Simulation summary

InAl2PAs2 (I-4m2), +0.75% biaxial strain in the (001) plane by DFT (LDA) → volume 23.3 Å³ per atom
monoclinic CaMnInO4 (C2, monoclinic) by r2SCAN+U+rVV10 → formation enthalpy -2.39 eV/atom
monoclinic SbSeOF7 (P21/m, monoclinic) by r2SCAN+D4 → mass density 3.85 g/cm3, formation energy with respect to competing phases -36 meV per atom
orthorhombic MgZnSSe (Pmm2, orthorhombic), +2.4% (010) biaxial strain, out-of-plane dimension fixed by HSE06@PBE → computed energy gap 2.89 eV
K3VF5 (P63/mcm) by r2SCAN+U → formation enthalpy -2.93 eV/atom
tetragonal GaAlP2 (P-4m2, tetragonal), +2% (001) biaxial strain, out-of-plane dimension fixed by DFT-PBEsol → mean nearest-neighbor separation 2.392 Å, shortest Ga–X distance (X in the first shell) 2.393 Å, distance from Ga to its farthest first-shell neighbor 2.393 Å
orthorhombic SbClF2 (Ama2, orthorhombic) by r2SCAN+rVV10 → formation enthalpy -2.01 eV/atom
zinc-blende InP (F-43m, cubic) by LAK → volume 26.7 Å³ per atom; vs observed: volume 25.27 Å³/atom (diffraction)
V2O5 (P4/n) by DFT (r2SCAN) → ε_∞ 5.37, wavenumber of the softest optical phonon 96 cm-1, highest Γ-point phonon frequency including LO–TO splitting 1069 cm-1, highest principal index of refraction 2.48, largest principal Born effective charge of V 8.08 e; vs observed: V2O5 (Pmmn): electronic permittivity 4
w-InN by HSE06+D3(BJ) → computed energy gap 0.76 eV; vs observed: band gap 0.67 eV (wurtzite, 300 K)
NaSr2AuO4 (P4/mmm), temperature: 300 by Boltzmann equation in r2SCAN → directionally averaged lattice contribution to the thermal conductivity at 300 K (DFT, r2SCAN) 4.24 W/(m K)
rhombohedral RuNiSi4 (R-3m, rhombohedral) by MACE-MPA-0 (machine-learned potential) (remark: without LO-TO splitting) → highest-frequency Γ mode without LO–TO splitting 348 cm-1
rhombohedral BaHf(BO3)2 (R-3m, rhombohedral), start: r²SCAN by GW (G0W0@r2SCAN) → computed energy gap 6.94 eV
LiErSe2 (R-3m) by PBE+U → max. atomic spin moment m_s 2.992 μ_B
Sb2S3 (Pnma), -1.5% uniaxial strain along [010] by PBE+D3(BJ) → distance from S to its farthest first-shell neighbor 2.663 Å, mean ε_trans 0.511 %
NiAs-type NiTe by DFT-PBEsol → volume 17.7 Å³ per atom; vs observed: volume 18.15 Å³/atom (diffraction)
β-NaN3 by DFT-PBEsol → C44 -0.67 GPa
orthorhombic Ag7V2O2Br9 (Immm, orthorhombic) by r2SCAN+U+rVV10 → mass density 6.12 g/cm3, formation energy with respect to competing phases 64 meV per atom, total DOS at the Fermi energy 0.22 per eV per atom
hexagonal LiAuGa (P63/mmc, hexagonal) by DFT (r2SCAN) → bulk modulus K 77 GPa
cubic TiAgIrAl (F-43m, cubic) by PET-OMAD-S (machine-learned potential) (remark: without LO-TO splitting) → highest-frequency Γ mode without LO–TO splitting 283 cm-1
triclinic Rb(AsF3)(BF4) (P1, triclinic) by DFT (r2SCAN) → formation enthalpy -2.84 eV/atom
trigonal Al2BP3 (P3m1, trigonal), -2.4% (0001) biaxial strain, out-of-plane dimension fixed by hybrid DFT (HSE06) → computed min. direct gap 2.290 eV
hexagonal Ta3BeB5 (P-62m, hexagonal) by DFT (r2SCAN) → mass density 11.98 g/cm3, cohesive energy 7.24 eV/atom, total DOS at the Fermi energy 0.20 per eV per atom
double perovskite Gd2ZnTiO6 by DFT (r2SCAN) → bulk modulus K 183 GPa